Simulation summary

[r2SCAN meta-GGA] Sm(OH)S·H₂O (Cm): volume = 12.7 Å³/atom
[DFT (PBEsol)] RbYS₂ (R-3m): shear modulus (Hill average) = 28.86 GPa, Young's modulus (Hill average) = 71.76 GPa, elastic constant C11 = 90.38 GPa, elastic constant C12 = 24.90 GPa, elastic constant C13 = 26.36 GPa
[DFT (PBE)] zinc germanium nitride (ZnGeN₂) (R-3m), +2.4% (0001) biaxial strain, out-of-plane dimension fixed: hole mass (harmonic mean over directions) = 0.654 m_e, energy relative to the unstrained cell = 16.69 meV/atom, mean in-plane stress, positive in tension = 10.41 GPa
[r2SCAN meta-GGA] RbAu₃S₂ (P-3m1): electronic permittivity by r2SCAN = 5.95
[r2SCAN meta-GGA] La2RhIn8 (P4/mmm), no spin: shear modulus = 37 GPa, Young's modulus = 93 GPa
[r²SCAN+rVV10] Mn5Se4S (R-3m): density = 5.42 g/cm³, energy above competing phases = 30 meV/atom, cohesive energy = 4.05 eV/atom
[DFT (PBE)] Zr₅Sb₃ (P6₃/mcm), compare: elements: volume in PBE = 22.64 Å³ per atom, formation energy in PBE = -0.677 eV per atom, largest moment on an atom in PBE = 0.00 μB
[r²SCAN+rVV10] ZrAs (Fm-3m): energy of formation = -1.29 eV/atom
[r2SCAN meta-GGA] SrPd5 (P6/mmm): width of the hyperbolic range of photon energy = 0.00 eV, chroma C* = 3, lightness L* = 82, redness a* = 2, yellowness b* = 3, least plasma energy over polarisations = 4.27 eV
[r²SCAN+rVV10] tantalum phosphide (TaP) (P6₃/mmc), at 7.5 GPa: calculated band gap = 0.00 eV; vs lab value: TaP (I41md) at ambient pressure: band gap 0 eV (metallic, no gap)
[r2SCAN meta-GGA] ZrTi₃As₂ (I4/mmm): energy of formation = -0.99 eV/atom
[r2SCAN meta-GGA] Mg5CdTe2O12 (P31): density = 4.93 g/cm³, cohesive energy = 4.56 eV/atom
[r²SCAN+rVV10] PaUO₄Cl₂ (P-1): bulk modulus = 53 GPa
[HSE06 hybrid DFT] 3C-silicon carbide (F-43m), under uniaxial strain of -3% in the [001] direction, other dimensions fixed: calculated band gap = 1.98 eV; vs lab value: unstrained SiC (3C, F-43m): band gap 2.3 eV (indirect)
[MACE-MPA-0 (machine-learned potential)] GeSiO4 (I-4): volume = 16.3 Å³/atom
[r²SCAN+rVV10] alabandite (manganese monosulfide): volume = 17.0 Å³/atom; vs lab value: volume 17.82 Å³/atom (diffraction)